At the HSE level, monoclinic Ba2PbSiSe6 (C2, no. 5) shows a density of 5.120 g/cm³, a mean distance to the nearest neighbour of 2.576 Å, a lattice constant a of 12.72 Å, a lattice constant b of 9.821 Å, a lattice constant c of 5.113 Å and a β of the conventional cell of 92.63 °.
At the r2SCAN with HSE06 band edges level, a missing nitrogen atom in orthorhombic La3BO3N2 (Pnma, no. 62) (4c lattice site at (0.24, 0.25, 0.3) in reduced coordinates) (remark: further charges may be stable) shows a zero phonon line (hole capture at charge +2) of 1.30 eV and a classical barrier to nonradiative capture (hole capture at charge +2) of 0.00 eV.
At the r²SCAN level, Cd5(AsO4)3Cl (P63/m) shows a nearest neighbours (As–O) of 1.67 Å, a nearest neighbours (Cd–O) of 2.23 Å and a nearest neighbours (Cd–Cl) of 2.62 Å.
According to r²SCAN, trigonal HgAs2O6 (P-31m, no. 162) has a nearest neighbours (As–O) of 1.84 Å and a nearest neighbours (Hg–O) of 2.38 Å.
According to r²SCAN, monoclinic LiTl3Zr2S6 (C2/m, no. 12) has a mean electron mass of 1.30 m_e.
According to r2SCAN+rVV10, orthorhombic Pr(HSeO3)(SeO3) (Pca2_1, no. 29) has a nearest neighbours (H–O) of 0.99 Å, a nearest neighbours (Se–O) of 1.67 Å and a nearest neighbours (Pr–O) of 2.47 Å.
At the r²SCAN level, monoclinic Mg2MnN2 (C2/m, no. 12) (300 K) shows a cubic forces at classical thermal displacements percent of harmonic of 16, a four phonon percent of heat carrying phonons scattering of 8 and a tunnelling percent of conductivity of 2.
According to r²SCAN, monoclinic AgBi3S5 (C2/m, no. 12) has a theoretical band gap of 0.73 eV. Experiment gives it a band gap of 0.6 eV (polycrystal, 295 K, diffuse reflectance absorption edge).
At the r²SCAN level, hexagonal Hf3Zr3CoAs2 (P-62m, no. 189) shows a colour CIELAB (L*) of 77, a colour CIELAB (a*) of 0.00, a colour CIELAB (b*) of 2 and a colour CIELAB (C*) of 2.
At the r2SCAN+U level, monoclinic VH2P3O10 (P2_1/c, no. 14) shows an energy above hull of 0.0 meV/atom and a density of 2.72 g/cm³.
At the r²SCAN level, rhombohedral Be2ScSbO6 (R-3, no. 148) shows a density of 4.68 g/cm³, an energy above competing phases of 74 meV/atom and a cohesive energy of 5.77 eV/atom.
According to r²SCAN, monoclinic KCr3S5 (C2/m, no. 12) (600 K) has a frequency below which heat is carried (50%) of 72 cm-1 and a frequency below which heat is carried (90%) of 182 cm-1.
According to r2SCAN with HSE06 band edges, fluorine on the oxygen site in triclinic Bi25GaO39 (P1, no. 1) (Wyckoff site 1a, (x, y, z) = (0.97, 0.59, 0.1), atomic chemical potentials minimizing the defect formation energy) has a formation energy with Fermi level at valence band top (charge +1) of -1.93 eV and a formation energy with Fermi level at valence band top (charge -1) of 4.10 eV.
At the r²SCAN level, hexagonal InTaO2 (P6_3/mmc, no. 194) shows a density of 9.66 g/cm³, an energy above competing phases of 238 meV/atom, a cohesive energy of 5.94 eV/atom and a states at Fermi level of 0.28 per eV per atom.
According to r²SCAN, tetragonal La4SnPb3O4 (I4mm, no. 107) has an energy of formation of -2.36 eV/atom.
According to r2SCAN shifted to the HSE06 gap, cubic KSr4Sb3O12 (Im-3m, no. 229) has a refractive index at long wavelengths of 1.87, an electronic permittivity of 3.52, a refractive index at 589 nm of 1.91, a Abbe number of 40, an onset of direct absorption at 1 per μm of 5.03 eV and a theoretical onset above band gap of 0.84 eV.